DFT results

At the r2SCAN+rVV10 level, triclinic C12H11ClO4S [P-1] shows a theoretical least direct gap of 3.54 eV.
According to DFT-HSE06, rhombohedral TlTi2(PO4)3 [R-3c] has a theoretical least direct gap of 4.14 eV, a theoretical band gap with spin-orbit coupling of 4.10 eV and a theoretical least direct gap with spin-orbit coupling of 4.13 eV.
At the GW (G0W0@r2SCAN) level, monoclinic Bi7O5F11 [C2] shows a theoretical least direct gap of 6.06 eV, a quasiparticle weight at valence top of 0.78, a quasiparticle weight at conduction bottom of 0.84, a theoretical band gap with spin-orbit coupling of 5.45 eV and a theoretical least direct gap with spin-orbit coupling of 5.49 eV. Experiment gives Bi7O5F11 (C2) a band gap of 4.05 eV (UV-vis diffuse reflectance).
According to DFT-HSE06, orthorhombic UIBr2 [Cmcm] has a theoretical least direct gap of 1.66 eV.
According to r2SCAN+rVV10, monoclinic PbNpO2(TeO3)2 [C2/m] has a theoretical least direct gap of 1.57 eV and a theoretical band gap with spin-orbit coupling of 1.16 eV.
At the r2SCAN+rVV10 level, triclinic C9H4ClErN2O8 [P-1] (remark: 4f levels left out) shows a theoretical least direct gap of 3.20 eV.
According to DFT-HSE06, triclinic C14N4Cl4F6 [P-1] has a theoretical least direct gap of 2.92 eV and a theoretical band gap with spin-orbit coupling of 2.74 eV.
According to DFT-HSE06, LuCrO4 [I41/amd] has a theoretical least direct gap of 2.26 eV, a density of 6.35 g/cm³ and an energy above competing phases of 4 meV/atom.